Formula; Symmetry; Case; Functional; Atomic volume [Å³ per atom]; experiment
SrThO3; Pnma; -; r2SCAN; 17.0; -
Pb2P2S6; P21/c, No. 14; -; r2SCAN; 23.9; -
RuNbGe2; I-4m2, No. 119; -; PBEsol; 15.2; -
Be7BP3; Amm2, No. 38; -; r2SCAN; 11.1; -
V2Ti4CN; P-3m1, No. 164; -; PBEsol; 12.7; -
chalcopyrite-type LiPN2; -; -; PET-OMat-S (machine-learned potential); 9.5; volume = 9.31 Å³/atom (diffraction)
FeCo3; Fm-3m; -; PBE; 11.3; -
ZnRh3Ac2; R-3m, No. 166; -; PBE; 20.6; -
MgLiNaGeO4; Pc, No. 7; -; r2SCAN; 12.0; -
HfSi3C4; R3m, No. 160; -; PBE; 11.3; -
Pb2RbCsF6; Pmc21, No. 26; -; r2SCAN; 21.4; -
RuO2; P42/mnm; +1.5% biaxial strain in the (001) plane; PBE; 11.0; unstrained RuO2 (P42/mnm): volume = 10.45 Å³/atom (diffraction)
CoNa5O4F2; P-1, No. 2; -; r2SCAN; 12.9; -
NiYTe; P4/nmm, No. 129; -; PBE; 23.7; -
WTiC2; P63/mmc, No. 194; -; r2SCAN; 10.1; -
PtCaSi; P-6m2, No. 187; -; PBEsol; 20.5; -
Pt4BaRb; F-43m, No. 216; -; r2SCAN; 20.8; -
LiZnSi2P; R3m; -; r2SCAN; 17.4; -
W7Nb; Im-3m, No. 229; -; GFN1-xTB (tight binding); 16.7; -
FeCo3Cs3O8; P-4, No. 81; -; r²SCAN+U; 19.0; -
NeLiBr; P63mc, No. 186; -; r²SCAN+D4; 20.8; -
CuSrK; P-3m1, No. 164; -; PBEsol; 41.5; -
B20 CoSi; -; -; PBE; 10.9; -
SnCdTl2S4; P4/nbm, No. 125; -; r2SCAN; 26.2; -